What is the first electron affinity of La? It is 0.56 eV.

The first electron affinity of Br is 3.36 eV.

The first electron affinity of K is 0.50 eV.

For C, the first electron affinity is 1.26 eV.